Calculated properties

When CrB-type VB is calculated with r2SCAN, the incompressibility is 288 GPa.

When Zn₂MnO₃ (Cc) is calculated with r2SCAN+U, the incompressibility is 139 GPa.

We ran MEAM (force field) on FeCo₇ (Pmmm) and found that its incompressibility is 198 GPa.

We ran PBEsol on Sr₄Bi₂O (I4mm) and found that its incompressibility is 38 GPa.

We ran r2SCAN+rVV10 on PdTiTe₂ (P2₁/c) and found that its incompressibility is 33 GPa.

When NaNbO₂ (P6₃/mmc) is calculated with r2SCAN, the incompressibility is 163 GPa.

We ran PBEsol on AlB2P2Sb (P3m1) and found that its incompressibility is 107 GPa.

When RuNiSi (P4/nmm) (cell parameters taken from PtNiSi) is calculated with r2SCAN, the incompressibility is 199 GPa.

When Ge₂MgS₂Te (P3m1) is calculated with PBEsol, the incompressibility is 52 GPa.

When C₄H₇N₂O₃PZn (P2₁2₁2₁) is calculated with r2SCAN+rVV10, the incompressibility is 20 GPa.

When Nb4W4Mo3 (C2/m) is calculated with r2SCAN, the incompressibility is 252 GPa.

We ran r2SCAN on CaCuP (P6₃/mmc) and found that its incompressibility is 81 GPa.

As measured, Fe4O5 (Cmcm) has a bulk modulus of 188 GPa (high-pressure Fe4O5, powder, 300 K, synchrotron XRD in diamond-anvil cell). We ran PET-OMat, Reuss's bound at 300 K, on a structure that the potential relaxed and DFT didn't on Fe4O5 (Cmcm) and found that its incompressibility is 153 GPa.

We ran r2SCAN on Co₉Ge₄B₂ (I4̄2m) and found that its incompressibility is 207 GPa.

We ran LDA on K5Ba3Bi4Hf4O24 (P-43m) and found that its incompressibility is 156 GPa.

When Ni6Cu2N (Fm-3m) is calculated with r2SCAN, the incompressibility is 216 GPa.

When MgAg2Sn (P4/mmm) is calculated with r2SCAN, the incompressibility is 72 GPa.

We ran r2SCAN on Mg3TeO6 (R-3) and found that its incompressibility is 137 GPa.

When CeNbO4 (C2/c) is calculated with r2SCAN+U, the incompressibility is 117 GPa.

When MgNi₂Sb (Fm3̄m) is calculated with r2SCAN+rVV10, the incompressibility is 133 GPa.

We ran r2SCAN+U on BaCrAsO₆ (P312) and found that its incompressibility is 110 GPa.

We ran PET-OMAD-S (machine-learned potential) on TaNb5C6 (P-6) and found that its incompressibility is 263 GPa.

We ran r2SCAN on Ti₂NS₂ (P3̄m1) and found that its incompressibility is 54 GPa.

We ran rVV10 on NbMoS₂Se₂ (P6̄m2) and found that its incompressibility is 51 GPa.

We ran r2SCAN on Zr₂Ru₅AlSi₂ (P4/mbm) and found that its incompressibility is 215 GPa.

When CaHfN₂ (I4₁/amd) is calculated with PBEsol, the incompressibility is 181 GPa.

When ScPd₂AgGa₂ (P3̄m1) is calculated with PBEsol, the incompressibility is 127 GPa.

When CrMnAl₂₄ (C2/m) is calculated with r2SCAN, the incompressibility is 82 GPa.

When C2H10MgN8O4 (P21/c) is calculated with r2SCAN+rVV10, the incompressibility is 30 GPa.

We ran r2SCAN on Sr₂Zn₃Al (P6̄m2) and found that its incompressibility is 40 GPa.

We ran r2SCAN+D4 on Pt₂Rh₃O₆ (P3̄m1) and found that its incompressibility is 126 GPa.

We ran r2SCAN on BaLa2MgRu (P4/mmm) and found that its incompressibility is 38 GPa.